Computed values

When tetragonal CdMg$_3$Te$_4$ [P-4m2] is calculated with HSE06, the calculated electronic band gap is 2.7 eV. When CdMg3Te4 (alloy, F-43m) is measured, the band gap is 2.8 eV (film).
When tetragonal CrV$_3$Mo$_2$Nb$_2$C$_4$ [I4mm] is calculated with HSE06, the calculated electronic band gap is 0.0 eV.
We ran PBEsol on tetragonal Ca$_2$BaPSb [P4mm] and found that its calculated electronic band gap is 1.5 eV.
We ran HISS on CsEuS2 [P63/mmc] (remark: doubtful) and found that its calculated electronic band gap is 2.2 eV.
We ran HSE06 on monoclinic SnOF$_2$ [P2$_1$] and found that its calculated electronic band gap is 3.1 eV.
When orthorhombic Ga$_2$S$_2$Se [Imm2] is calculated with PBEsol, the calculated electronic band gap is 0.6 eV.
When paramontroseite VO2 [Pnma] (+2% biaxial strain in the (001) plane, other dimensions held) is calculated with HSE06 (remark: doubtful), the calculated electronic band gap is 1.2 eV. Experimentally, unstrained VO2 (P21/c) has a band gap of 0.7 eV (300 K).
We ran r2SCAN+U+rVV10 on triclinic (NH$_4$)$_2$Cu$_2$P$_6$O$_{18}$·8H$_2$O [P-1] and found that its calculated electronic band gap is 2.8 eV.
We ran HSE06 on cubic Ti$_3$ZrN$_4$ [Pm-3m] and found that its calculated electronic band gap is 0.0 eV.
We ran HSE06 on hexagonal CuCNSe [P6$_3$mc] and found that its calculated electronic band gap is 3.1 eV.
We ran OFR2 on tetragonal MnMg$_7$O$_8$ [P4/mmm] and found that its calculated electronic band gap is 0.2 eV.
We ran HSE06 on CaLaFeVO6 [P1] and found that its calculated electronic band gap is 2.6 eV.
When monoclinic Er$_2$PmTl$_3$Se$_6$ [C2/m] is calculated with HSE06 (remark: 4f levels left out), the calculated electronic band gap is 1.7 eV.
When orthorhombic AlPt$_2$Sc$_2$ [Immm] is calculated with LDA, the calculated electronic band gap is 0.0 eV.
When monoclinic SnP$_4$O$_{12}$ [C2/c] is calculated with HSE06, the calculated electronic band gap is 5.0 eV.
We ran LC-ωPBE on cubic cesium tellurium iodide (Cs$_2$TeI$_6$) [Fm-3m] (structure relaxed with r2SCAN+rVV10) and found that its calculated electronic band gap is 5.4 eV. In experiments on Cs2TeI6 (Fm-3m), the optical gap is 1.59 eV (UV-vis reflectance).
We ran HSE06 on orthorhombic Ga$_2$Na$_2$SiS$_6$ [Fdd2] and found that its calculated electronic band gap is 4.0 eV. In experiments on it, the band gap is 3.93 eV (orthorhombic).
We ran B1WC on tetragonal Hg$_4$BeSe$_5$ [I-4] (+0.8% biaxial strain parallel to (100)) (remark: doubtful: the gap is so narrow that the bands may be crossed or inverted) and found that its calculated electronic band gap is 0.1 eV.
We ran HSE12 on cubic PdRuP [F-43m] and found that its calculated electronic band gap is 0.0 eV.
When tetragonal In$_4$PdCa$_5$ [P4/mmm] is calculated with r2SCAN, the calculated electronic band gap is 0.0 eV.
We ran HSE06 on monoclinic GaFeCs$_2$S$_4$ [C2] and found that its calculated electronic band gap is 3.0 eV.
We ran HSE06 on orthorhombic PdHf$_2$Si$_2$ [Immm] and found that its calculated electronic band gap is 0.0 eV.
When hexagonal CuKS [P-6m2] is calculated with revTPSS, the calculated electronic band gap is 0.5 eV.
When rhombohedral CrAt$_3$ [R-3] is calculated with HSE06, the calculated electronic band gap is 1.2 eV.
When Ti10CoSnSb4 [I422] is calculated with r2SCAN, the calculated electronic band gap is 0.0 eV.
When orthorhombic AlCdSbTe [Pmn2$_1$] is calculated with HSE06, the calculated electronic band gap is 1.8 eV.
We ran HSE06+D3 on orthorhombic B$_4$Se$_4$ClF$_3$ [Amm2] and found that its calculated electronic band gap is 3.1 eV.
We ran rVV10 on monoclinic Mo$_2$TaTe$_6$ [C2/m] and found that its calculated electronic band gap is 0.0 eV.
We ran r2SCAN on RhCuAl2 [Cmme] and found that its calculated electronic band gap is 0.0 eV.
We ran HSE06 on orthorhombic Bi$_2$MgCa$_2$ [Cmc2$_1$] and found that its calculated electronic band gap is 0.7 eV.
We ran B1WC on ZnTe [F-43m] and found that its calculated electronic band gap is 2.1 eV. As measured, ZnTe (F-43m) has a band gap of 2.25 eV (zinc blende).
When AgOsCl5 [C2/c] is calculated with HSE06, the calculated electronic band gap is 1.8 eV.